Calculated properties

Q: What does r²SCAN give for MgZnSe2 (space group Pm, monoclinic)?
A: The formation energy is -1.15 eV per atom.

In experiments on BaRh2B2 (I4/mmm), the volume is 17.24 Å³/atom (diffraction).
Task: estimate the r²SCAN result for BaRh2B2 (space group Fddd).
Answer: volume 16.0 Å³ per atom

Q: What does HSE06+SOC give for n-type conduction in Y2Cu2O2TeSe (space group P4mm, tetragonal)?
A: The Seebeck coefficient at 600 K (doping 1e+18 per cm³) is -454 μV/K, the Seebeck coefficient at 600 K (doping 1e+19 per cm³) is -262 μV/K, the Seebeck coefficient at 600 K (doping 1e+20 per cm³) is -117 μV/K and the Seebeck coefficient at 600 K (doping 1e+21 per cm³) is -96 μV/K.

Q: What does r²SCAN give for Mg2Pd3Ag2 (space group R-3m)?
A: The width of hyperbolic range is 0.00 eV and the mean interband ε2 from 800 to 2500 nm is 30.

Task: estimate the r2SCAN+rVV10 result for Sc(HCO2)3 (space group R-3c, rhombohedral).
Answer: shear modulus 11.0 GPa, Young's modulus 28.8 GPa, Poisson ratio 0.31, density 2.14 g/cm³, hydrostatic bulk modulus 20.6 GPa and universal anisotropy index 4.6

Task: estimate the r²SCAN result for Ag4Co (space group Ibam, orthorhombic) (ε_[100] = +1.5%, uniaxial).
Answer: density of states within about 0.2 eV of the Fermi level 0.417 states/eV per atom, spin polarisation near the Fermi level -36.46 %, largest spin moment on one atom 1.992 μB, energy relative to the unstrained cell 0.432 meV/atom and uniaxial stress, positive in tension 0.625 GPa

As measured, Cu(NH3)2Br (C2/c) has a volume of 11.30 Å³/atom (100 K, diffraction).
Task: estimate the r2SCAN+rVV10 result for Cu(NH3)2Br (space group C2/c).
Answer: volume 10.9 Å³ per atom

Q: What does r2SCAN with HSE06 band edges give for the F vacancy (V_F) in SrCaMg2F8 (space group I-4, tetragonal) (8g position, fractional coordinates 0.18, 0.75, 0.83, growth environment where the defect forms most readily) (remark: From another starting structure this defect rearranged the whole cell, so a lower form exists, its energies are upper limits, and its levels may be wrong)?
A: The formation energy with Fermi level at valence band top (charge +1) is -6.44 eV, the formation energy with Fermi level at valence band top (charge 0) is 1.17 eV and the formation energy with Fermi level at valence band top (charge -1) is 8.79 eV.

Q: What does r2SCAN+U give for PbBiPuO6 (space group P-31c, trigonal)?
A: The net magnetic moment is 0.00 μB per atom.

Q: What does r²SCAN give for Zn4AsNCl2 (space group I-4, tetragonal)?
A: The energy above hull is 46 meV/atom, the cohesive energy is 2.62 eV/atom and the density is 4.42 g/cm³.

Q: What does HSE06+SOC give for p-type transport in Hg3BeTe4 (space group P-43m, cubic)?
A: The Seebeck coefficient at 900 K (doping 1e+18 per cm³) is 216 μV/K, the Seebeck coefficient at 900 K (doping 1e+19 per cm³) is 426 μV/K, the Seebeck coefficient at 900 K (doping 1e+20 per cm³) is 241 μV/K and the Seebeck coefficient at 900 K (doping 1e+21 per cm³) is 96 μV/K.

Task: estimate the PBEsol result for NbPt (space group P4/mmm, tetragonal).
Answer: volume 15.8 Å³ per atom

Task: estimate the r2SCAN+SOC result for ScGa4AlP6 (space group P3m1, trigonal) (remark: doubtful).
Answer: mean electron effective mass 1.55 electron masses

Q: What does r2SCAN+rVV10 give for PdSe2 (space group Cmce, orthorhombic)?
A: The interband ε2 (3 eV) is 11 and the interband ε2 (5 eV) is 3.2.

Task: estimate the r2SCAN+U result for MnTeO2 (space group R-3m, rhombohedral).
Answer: sizes of spin moments (with spin-orbit coupling, Mn) 4.11 μB

Q: What does HSE06+SOC give for Cu2O (space group Imma, orthorhombic)?
A: The undoped conductivity over relaxation time (600 K) is 0.0040 ×10¹⁸ per Ω m s and the undoped conductivity over relaxation time (900 K) is 0.10 ×10¹⁸ per Ω m s.

Task: estimate the r2SCAN+U+rVV10 result for Cr(BF4)2 (space group C2/m, monoclinic).
Answer: largest spin moment within a sphere 3.16 μB

Q: What does MACE-MPA-0 (machine-learned potential) give for CuHg2AlSe4 (space group I-42m, tetragonal) (remark: without LO-TO splitting)?
A: The highest zone-center phonon frequency is 308 cm⁻¹.

Q: What does r²SCAN give for the (10-4) surface of Ge7Si9 (space group P1, triclinic) (Ge3Si5-terminated, with Ge4Si4 beneath)?
A: The work function is 4.76 eV.

Task: estimate the r2SCAN+U result for WSb3(PO4)6 (space group R3, rhombohedral).
Answer: bulk modulus 58 GPa

Q: What does r²SCAN give for MgPo(BO3)2 (space group R-3)?
A: The electron density of states mass is 4.3 m_e, the effective density of conduction states at 300 K is 2.2e+20 per cm³, the distance to the next conduction band is 0.20 eV, the hole mass is 2.5 m_e, the hole density of states mass is 12 m_e and the effective density of valence states at 300 K is 9.8e+20 per cm³.

Q: What does r²SCAN give for Zr2GaSi (space group Amm2)?
A: The shear modulus is 88.0 GPa, the Young's modulus is 217 GPa, the Poisson ratio is 0.23, the density is 6.31 g/cm³, the hydrostatic bulk modulus is 134 GPa and the universal anisotropy index is 0.63.

Q: What does r2SCAN with HSE06 band edges give for the O vacancy (V_O) in Ba2Nb2O7 (space group Cmc2_1, orthorhombic) (4a site at (0, 0.3, 0.21)) (remark: further charges may be stable)?
A: The emission width at 300 K (hole capture at charge +1) is 0.61 eV.

Q: What does r²SCAN give for Na2CeS3 (space group C2/m, monoclinic)?
A: The mean phonon frequency (Na) is 146 cm-1, the mean phonon frequency (Ce) is 129 cm-1 and the mean phonon frequency (S) is 201 cm-1.

Task: estimate the r²SCAN result for LaYAu3 (space group Cmcm).
Answer: permittivity at 633 nm (ε1) -7.3 and permittivity at 633 nm (ε2) 9.9

Task: estimate the r²SCAN result for CeCu6O8Cl (space group Fm-3m, cubic).
Answer: computed whole band gap of the insulating spin 0.34 eV

Q: What does r2SCAN+rVV10 give for AgTe2Se3 (space group Immm, orthorhombic)?
A: The colour CIELAB (L*) is 88, the colour CIELAB (a*) is -1, the colour CIELAB (b*) is -2 and the colour CIELAB (C*) is 3.

Task: estimate the r2SCAN+rVV10 result for WMoTe4 (space group P-6m2, hexagonal) (evaluated at temperature T = 600 K).
Answer: median free path (heat carriers) 53 nm, median speed (heat carriers) 2.1 km/s and median lifetime (heat carriers) 21 ps

Q: What does r2SCAN with HSE06 band edges give for the Sr vacancy (V_Sr) in SrCu2GeS4 (space group P3_221, trigonal) (growth conditions most conducive to defect formation) (remark: further charges may be stable)?
A: The formation energy with Fermi level at valence band top (charge -2) is 2.98 eV.

Task: estimate the r²SCAN result for Na5H7Se4O18 (space group P-1, triclinic) (remark: has imaginary modes).
Answer: electronic permittivity 2.43, refractive index 1.56, birefringence 0.065, reflectance below the gap 0.048, electronic polarisability 30.8 Å³ per formula unit and highest polar longitudinal frequency 3651 cm-1

Q: What does r2SCAN+U+rVV10 give for Cs2KVI6 (space group C2/m, monoclinic)?
A: The electron mass (along b) is 4.8 m_e, the electron mass (at 11° from a) is 9.2 m_e and the electron mass (at 11° from the normal to the ab plane) is 28 m_e.

Q: What does HSE06 give for Mn23FeO32 (space group P-1, triclinic)?
A: The computed band gap is 2.55 eV.